Measurements on LiF (Fm-3m) find a = 4.026 Å and a density of 2.64 g/cm³ (cubic, 298 K). At the DFT-PBEsol level, LiF (Fm-3m) shows a unit-cell parameter a of 4.014 Å, a D_calc of 2.664 g/cm³, a mean nearest-neighbour distance of 2.007 Å, a shortest bond length from F to its first coordination sphere of 2.007 Å and a distance from F to its farthest first-shell neighbor of 2.007 Å.
Measurements on unstrained CaZn2P2 (trigonal P-3m1 Zintl phase) find a = 4.038, c = 6.836 Å (powder X-ray diffraction refinement). According to DFT-PBEsol, CaZn2P2 (P-3m1) (-1% uniaxial strain along [0001]) has a unit-cell parameter a of 3.994 Å, a c-axis length of 6.665 Å, a D_calc of 4.198 g/cm³, a mean nearest-neighbour distance of 2.506 Å, a shortest bond length from P to its first coordination sphere of 2.410 Å and a distance from P to its farthest first-shell neighbor of 2.490 Å.
According to DFT-PBEsol, ZrWN (P3m1) has a unit-cell parameter a of 3.132 Å, a c-axis length of 4.841 Å, a D_calc of 11.67 g/cm³ and a mean nearest-neighbour distance of 2.153 Å.
According to DFT-r2SCAN, cobalt at the rhodium position (CoRh) (12-fold site) in Rh3Si2 (P-3m1) (1/18 substitution) has a unit-cell parameter a of 3.954 Å, a c-axis length of 5.039 Å, a mean dopant-site bond length (CN = 12) of 2.618 Å and a volumetric strain based on volume per atom of -1.006 %.
As measured, FeAs2 (Pnnm) has a = 5.268, b = 5.963, c = 2.901 Å (diffraction, on the paper's own axes). As measured, FeAs2 (loellingite, Pnnm) at ambient pressure has a density of 7.4 g/cm³. According to DFT-PBEsol, löllingite (FeAs2) (under an applied pressure of 10 GPa) has a unit-cell parameter a of 5.175 Å, a b of 5.813 Å, a c-axis length of 2.774 Å, a D_calc of 8.185 g/cm³, a mean nearest-neighbour distance of 2.285 Å and a shortest bond length from Fe to its first coordination sphere of 2.285 Å.
At the DFT-r2SCAN level, nickel at the titanium position (NiTi) in Sr3HfTi2O9 (P-3m1) (1/4 substitution) shows a unit-cell parameter a of 5.577 Å, a c-axis length of 6.846 Å, a mean dopant-site bond length (CN = 6) of 1.890 Å and a volumetric strain based on volume per atom of -2.284 %.
At the DFT-PBEsol level, Cs4RhCuC4 (P-3m1) shows a unit-cell parameter a of 5.605 Å, a c-axis length of 10.13 Å, a D_calc of 4.494 g/cm³, a mean nearest-neighbour distance of 2.204 Å and a closest atom–atom distance of 1.281 Å.
Experiment gives PdAl (P213) a = 4.867 Å (FeSi type (B20), high-temperature phase). Experiment gives PdAl (rhombohedral, R-3) a density of 7.75 g/cm³ (298 K, X-ray density, X-ray diffraction). At the DFT-PBEsol level, FeSi-type PdAl shows a unit-cell parameter a of 4.850 Å, a D_calc of 7.764 g/cm³ and a mean nearest-neighbour distance of 2.547 Å.
According to DFT-r2SCAN, Au2AgSn (P-6m2) has a unit-cell parameter a of 4.213 Å, a c-axis length of 5.650 Å, a D_calc of 11.86 g/cm³ and a mean nearest-neighbour distance of 2.796 Å.
Experiment gives SiO2 (Cc) a = 18.54, b = 4.99, c = 23.83 Å (X-ray diffraction, on the paper's own axes). Experiment gives SiO2 (tridymite, Cc) at ambient pressure a density of 2.3 g/cm³. At the DFT-r2SCAN level, SiO2 (Cc) (under an applied pressure of 6 GPa) shows a unit-cell parameter a of 4.860 Å, a b of 7.933 Å, a c-axis length of 7.816 Å, a D_calc of 2.662 g/cm³, a mean nearest-neighbour distance of 1.599 Å and a shortest bond length from O to its first coordination sphere of 1.591 Å.
According to DFT-r2SCAN, ScAlN2 (P4/nmm) has a unit-cell parameter a of 3.081 Å, a c-axis length of 8.441 Å, a D_calc of 4.143 g/cm³ and a mean nearest-neighbour distance of 2.007 Å.
Experiment gives PtAl (FeSi type, P213) at ambient pressure a = 4.866 Å. Experiment gives PtAl (P213) at ambient pressure a density of 12.8 g/cm³ (X-ray). At the DFT-PBEsol level, B20 PtAl (P213) (under an applied pressure of 1.5 GPa) shows a unit-cell parameter a of 4.856 Å, a D_calc of 12.88 g/cm³, a mean nearest-neighbour distance of 2.591 Å, a shortest bond length from Al to its first coordination sphere of 2.591 Å, a distance from Al to its farthest first-shell neighbor of 2.606 Å and a volumetric change of -0.727 %.
According to DFT-r2SCAN, MgZnO2 (I41/amd) has a unit-cell parameter a of 4.228 Å, a c-axis length of 8.517 Å, a D_calc of 5.309 g/cm³ and a mean nearest-neighbour distance of 2.096 Å.
At the DFT-PBEsol level, zinc at the iron position (ZnFe) in KFe2As2 (I4/mmm) (1/10 substitution) shows a unit-cell parameter a of 3.733 Å, a c-axis length of 13.78 Å, a mean dopant-site bond length (CN = 4) of 2.462 Å and a volumetric strain based on volume per atom of 1.760 %.
When unstrained LiZnP (antifluorite type, F-43m) is measured, a = 5.78 Å. According to DFT-PBEsol, half-Heusler LiZnP (-1.5% strain applied along the [111] axis) has a unit-cell parameter a of 5.666 Å, a D_calc of 3.772 g/cm³, a mean nearest-neighbour distance of 2.433 Å, a shortest bond length from Zn to its first coordination sphere of 2.429 Å, a distance from Zn to its farthest first-shell neighbor of 2.462 Å and an avg. transverse strain εT of 0.272 %.
Experiment gives unstrained CaFCl (P4/nmm) a = 3.89, c = 6.81 Å (X-ray diffraction). At the DFT-PBEsol level, rorisite (CaFCl) (biaxially strained by +1.5% in the (001) plane) shows a unit-cell parameter a of 3.909 Å, a c-axis length of 6.628 Å, a D_calc of 3.099 g/cm³, a mean nearest-neighbour distance of 2.550 Å, a shortest bond length from Ca to its first coordination sphere of 2.348 Å and a distance from Ca to its farthest first-shell neighbor of 2.348 Å.
According to DFT-PBE, Ni4ZnPb (P-6m2) has a unit-cell parameter a of 4.252 Å, a c-axis length of 5.218 Å, a D_calc of 10.31 g/cm³ and a mean nearest-neighbour distance of 2.453 Å.
In experiments on CdS (cubic, F-43m) at ambient pressure, the density is 4.82 g/cm³. In experiments on CdS (zincblende, F-43m) at ambient pressure, a = 5.825 Å (298 K). According to DFT-PBEsol, zinc-blende CdS (under an applied pressure of 6 GPa) has a unit-cell parameter a of 5.678 Å, a D_calc of 5.242 g/cm³, a mean nearest-neighbour distance of 2.459 Å, a shortest bond length from Cd to its first coordination sphere of 2.459 Å, a distance from Cd to its farthest first-shell neighbor of 2.459 Å and a volumetric change of -7.741 %.
Measurements on unstrained LuAuGe (P63mc) find a = 4.378, c = 7.114 Å (X-ray diffraction). At the DFT-PBEsol level, LuAuGe (P63mc) (biaxially strained by +3% in the (0001) plane) shows a unit-cell parameter a of 4.512 Å, a c-axis length of 6.875 Å, a D_calc of 12.18 g/cm³, a mean nearest-neighbour distance of 2.766 Å, a shortest bond length from Au to its first coordination sphere of 2.685 Å and a distance from Au to its farthest first-shell neighbor of 2.930 Å.
At the DFT-PBEsol level, HfZr2N3 (I4/mmm) shows a unit-cell parameter a of 3.205 Å, a c-axis length of 13.61 Å, a D_calc of 9.575 g/cm³ and a mean nearest-neighbour distance of 2.242 Å.
According to DFT-PBEsol, niobium at the titanium position (NbTi) in rutile (TiO2) (1/8 substitution) has a unit-cell parameter a of 4.628 Å, a c-axis length of 2.957 Å, a mean dopant-site bond length (CN = 6) of 1.978 Å and a volumetric strain based on volume per atom of 1.649 %.
At the DFT-r2SCAN level, W2MoSi6 (C222) shows a unit-cell parameter a of 4.582 Å, a b of 7.941 Å and a c-axis length of 6.600 Å.
Measurements on unstrained Ba2N (R-3m) find a = 4.029, c = 22.425 Å (293 K). According to DFT-r2SCAN, Ba2N (R-3m) (biaxially strained by -2.4% in the (0001) plane) has a unit-cell parameter a of 3.917 Å, a c-axis length of 23.12 Å, a D_calc of 4.681 g/cm³, a mean nearest-neighbour distance of 2.719 Å, a shortest bond length from N to its first coordination sphere of 2.719 Å and a distance from N to its farthest first-shell neighbor of 2.719 Å.
Experiment gives unstrained HfW2 (Cu2Mg type, Fd-3m) a density of 17.03 g/cm³. Experiment gives unstrained HfW2 (Fd-3m) a = 7.582 Å (diffraction). According to DFT-PBEsol, C15 HfW2 (-0.5% strain applied along the [111] axis) has a unit-cell parameter a of 7.537 Å, a D_calc of 16.95 g/cm³, a mean nearest-neighbour distance of 2.811 Å, a shortest bond length from Hf to its first coordination sphere of 3.116 Å, a distance from Hf to its farthest first-shell neighbor of 3.268 Å and an avg. transverse strain εT of 0.152 %.
When unstrained Li2CN2 (I4/mmm) is measured, a = 3.687, c = 8.668 Å (diffraction). When unstrained Li2CN2 (tetragonal, I4/mmm) is measured, the density is 1.51 g/cm³. According to DFT-PBEsol, Li2CN2 (I4/mmm) (biaxially strained by -1.5% in the (001) plane) has a unit-cell parameter a of 3.603 Å, a c-axis length of 8.775 Å, a D_calc of 1.572 g/cm³, a mean nearest-neighbour distance of 1.557 Å, a shortest bond length from N to its first coordination sphere of 1.234 Å and a distance from N to its farthest first-shell neighbor of 1.234 Å.
At the DFT-PBEsol level, Pt3Zn3Ge2 (Pm) shows a unit-cell parameter a of 5.446 Å, a b of 3.935 Å and a c-axis length of 5.832 Å.
According to DFT-PBEsol, a nanosheet of GeBi2Te4 has a unit-cell parameter a of 4.286 Å, a mean nearest-neighbour distance of 3.002 Å and a vertical height h between the lowest and highest atoms of 10.93 Å.
According to DFT-PBEsol, BeZnSeTe (P3m1) (biaxially strained by -1.5% in the (0001) plane) has a unit-cell parameter a of 3.901 Å, a c-axis length of 6.566 Å, a D_calc of 5.393 g/cm³, a mean nearest-neighbour distance of 2.316 Å, a shortest bond length from Be to its first coordination sphere of 2.217 Å and a distance from Be to its farthest first-shell neighbor of 2.407 Å.
In experiments on Ag (P63/mmc), a = 2.886, c = 10 Å (diffraction). In experiments on Ag (Fm-3m), the density is 10490 kg/m³ (>99% pure). At the DFT-PBEsol level, 4H-Ag (P63/mmc) shows a unit-cell parameter a of 2.869 Å, a c-axis length of 9.359 Å, a D_calc of 10.74 g/cm³ and a mean nearest-neighbour distance of 2.867 Å.
Measurements on NiS (NiAs type, P63/mmc) at ambient pressure find a density of 5.5 g/cm³. Measurements on NiS (β, B8, P63/mmc) at ambient pressure find a = 3.42, c = 5.3 Å. At the DFT-PBEsol level, NiAs-type NiS (under an applied pressure of 5 GPa) shows a unit-cell parameter a of 3.373 Å, a c-axis length of 5.021 Å, a D_calc of 6.091 g/cm³, a mean nearest-neighbour distance of 2.317 Å, a shortest bond length from S to its first coordination sphere of 2.317 Å and a distance from S to its farthest first-shell neighbor of 2.317 Å.
Measurements on RbYS2 (R-3m) find a = 4.044, c = 22.827 Å (302 K, diffraction). According to DFT-PBEsol, RbYS2 (R-3m) has a unit-cell parameter a of 4.018 Å, a c-axis length of 22.66 Å, a D_calc of 3.749 g/cm³, a mean nearest-neighbour distance of 2.877 Å, a shortest bond length from S to its first coordination sphere of 2.743 Å and a distance from S to its farthest first-shell neighbor of 2.743 Å.
According to DFT-PBE, SnGe2N4 (Pm) has a unit-cell parameter a of 8.270 Å, a b of 3.225 Å and a c-axis length of 8.328 Å.